Computed values

formula	space group	system	method	remark	result	lab value
Ca2(PO4)Cl	Pbcm	at 300 K	r2SCAN	-	lattice thermal conductivity along the a axis within a single 100 nm grain 2.0 W m-1 K-1; phonon thermal conductivity in the b direction inside one 100 nm grain 3.4 W m-1 K-1; lattice thermal conductivity along the c axis within a single 100 nm grain 2.2 W m-1 K-1	-
CuAuSe4	P21/m	H in an interstitial position	HSE06	-	(+1/0) thermodynamic transition level above the valence band edge 0.47 eV; (+1/0) thermodynamic transition level below the conduction band edge 0.02 eV	-
Ir2Ni2GeSi	P4mm	-	HSE06	-	ΔEf -0.38 eV/atom	-
Fe2Mn0.25V0.75Al	Fm-3m	randomly mixed alloy	r2SCAN	HSE06's gap comes out narrower than the semilocal one, so one of them is wrong	ΔEf -0.20 eV/atom	-
CaSe	P63/mmc	-	optB88-vdW	-	calculated energy band gap 2.37 eV	CaSe (NaCl type, Fm-3m): band gap = 3.85 eV (single crystal, 2 K, indirect, X conduction band to Gamma valence band)
La2PdZnAs2O2	P-4m2	+1.6% biaxial strain in the (110) plane	PBEsol	without LO-TO splitting	highest Γ-point phonon frequency 432 1/cm	-
Yb2CoRuO6	P-1	-	HSE06	-	calculated energy band gap 1.55 eV	-
21R-SiC	R3m	-1% uniaxial strain along [1-100]	PET-MAD-S 1.6 (machine-learned potential)	-	volume per atom 10.3 A^3/atom	unstrained SiC (P3m1): volume = 10.33 Å³/atom (diffraction)
GeVMoO6	Pc	-	r2SCAN+U	without LO-TO splitting	highest Γ-point phonon frequency 790 1/cm	-
In2AlGaP2Sb2	Cm	-1.6% biaxial strain in the (010) plane	r2SCAN	-	softest optical mode frequency at q = 0 (negative if unstable) 42.41 1/cm	-
Zn2SnSe4	I-42m	-	r2SCAN+rVV10 and r2SCAN	-	maximum longitudinal piezoelectric stress coefficient 0.16 C/m²; maximum longitudinal piezoelectric strain coefficient 2.4 pC/N; largest piezoelectric shear constant d 5.3 pC/N; magnitude of dh 0.0 pC/N; maximum g33 over all directions 26.9 mV m/N; highest electromechanical coupling constant K² (thickness mode) 0.3 %	-
La6CoAu2	P21/c	-	r2SCAN	-	nearest-neighbour La–Co distance 2.64 Å; nearest-neighbour La–Au distance 3.09 Å	-
HfMoN2	P-6	-	PBEsol	-	volume per atom 11.3 A^3/atom	-
KCaF3	Pnma	La on Ca's site	r2SCAN with HSE06 band edges	-	emission FWHM at 300 K for hole capture in charge state 0 0.78 eV	-
CeGaSe2	P21/m	-	r2SCAN	-	Ce 5d electron count per atom (filled states) 1.9; Ce 4f electron count per atom (filled states) 1.2; VBM-referenced center of mass of the occupied Ce 4f partial DOS -0.25 eV; Ga 4s electron count per atom (filled states) 1.5; VBM-referenced center of mass of the occupied Ga 4s partial DOS -4.94 eV; Ga 4p electron count per atom (filled states) 1.4	-
rock-salt SnSe	Fm-3m	-	HSE06	-	calculated Eg^SOC 0.20 eV	SnSe (Pnma): band gap = 0.9 eV (approximate)
ZrTi3	Cmcm	-	r2SCAN	-	ε′(633 nm) 0.08; dielectric loss factor ε″ at 633 nm wavelength 31	-
AgCuZnSiSe4	I-4	-	PBEsol	-	volume per atom 22.1 A^3/atom	-
Sc5Cu2Te	I4/mcm	-	r2SCAN	-	Vzz(Cu) 4.14 ×10²¹ V/m²; (Vxx − Vyy)/Vzz at the Cu site 0.37; Cu quadrupolar coupling constant CQ (absolute value) 22.0 MHz; highest-frequency Cu NQR line 11.3 MHz; Vzz(Te) -3.38 ×10²¹ V/m²; (Vxx − Vyy)/Vzz at the Te site 0.00	-
TiPd2Zn3	P4mm	-	r2SCAN	-	unscreened plasma frequency 3.79 eV; Fermi-surface rms average of vF 4.37 ×10⁵ m/s; figure of merit ρ0λ 16.3 ×10⁻¹⁶ Ω m²; ωp,min 2.67 eV; plasma frequency along the direction where it is highest 4.24 eV; figure of merit ρλ along the optimal transport axis 13.0 ×10⁻¹⁶ Ω m²	-
LaAu4Cd2	I4/mmm	-	r2SCAN	-	D(EF) with spin-orbit interaction 0.42 per eV per atom	-
Fe3Si	Fm-3m	-2.4% uniaxial strain along [110]	r2SCAN	without LO-TO splitting	highest Γ-point phonon frequency 368 1/cm	-
SrBi2O6	P-31m	Li at the Sr position, in equilibrium with the phases into which the crystal would decompose	r2SCAN with HSE06 band edges	-	charge-state +1 formation energy (EF at the VB maximum) 2.08 eV; charge-state -1 formation energy (EF at the VB maximum) 4.08 eV	-
wolframite-type InTaO4	-	Ti at the Ta position, in the growth that favours it most	r2SCAN with HSE06 band edges	-	charge-state 0 formation energy (EF at the VB maximum) 1.83 eV; charge-state -1 formation energy (EF at the VB maximum) 2.94 eV; charge-state -2 formation energy (EF at the VB maximum) 8.25 eV	-